formula, space group, case, lab value, theory, remark, result
titanite-type CaSi2O5, C2/c, "(10-1) surface, ending in half a plane of SiO2 over O", -, r2SCAN, -, theoretical energy gap at the surface 5.20 eV
CuGa3P2Se2, P-4m2, -, -, r2SCAN, -, rigidity modulus 43 GPa; elastic modulus (E) 110 GPa
Ni2SbSnTi2, I-42d, at 600 K, -, r2SCAN, -, phonon frequency below which 50% of the heat is carried for a grain size of 100 nm 79 cm⁻¹; phonon frequency below which 90% of the heat is carried for a grain size of 100 nm 191 cm⁻¹
brownmillerite-type Fe2O5Sr2, Ima2, -, -, r2SCAN+U, -, hole effective mass along the c axis 0.40 m_0; hole effective mass along the b axis 0.63 m_0
IrMg2Sn2, C2/m, -, -, r2SCAN, -, E_form -0.29 eV per atom
AgCu2Mg3Y3, P-62m, -, -, r2SCAN, -, Y 4d contribution to N(EF) in states per eV per Y atom 1.41; Cu 3d contribution to N(EF) in states per eV per Cu atom 0.097; Ag 4d contribution to N(EF) in states per eV per Ag atom 0.038
O3Sn2, C2/m, -, -, HSE06+D3(BJ), without LO-TO splitting, top zone-centre optical mode 701 cm⁻¹
amorphous Co64Si10B26, -, -, -, r2SCAN, a learned potential made the glass, isochoric specific heat capacity from harmonic phonons at 500 K 0.533 J g⁻¹ K⁻¹; isochoric specific heat capacity from harmonic phonons at 600 K 0.545 J g⁻¹ K⁻¹
Cd3Zn2Te5, I-4m2, "(100) surface, 8.9 Å film", "Zn0.40Cd0.60Te (alloy, F-43m): band gap 1.84 eV (film, 4.5 K, exciton photoluminescence plus binding energy)", HSE06, -, theoretical VBM–CBM gap 2.29 eV
MgYZn3, Cmcm, -, -, r2SCAN, -, dip position in the reflection spectrum 470 nm; reflectance at the dip 51 %
Ti4C2BiS, P-6m2, -, -, r2SCAN, -, reflectivity for light of wavelength 450 nm 41 %; reflectivity for light of wavelength 550 nm 52 %; reflectivity for light of wavelength 633 nm 53 %; reflectivity for light of wavelength 650 nm 54 %
hexagonal La2O3, P-3m1, "S replacing O (S_O), site 1a at 0 0 0, in the growth that favours it most", -, r2SCAN with HSE06 band edges, further charges may be stable, "E_f(q = 0, EF = E_VBM) 1.09 eV; E_f(q = -1, EF = E_VBM) 6.41 eV; E_f(q = -2, EF = E_VBM) 11.77 eV"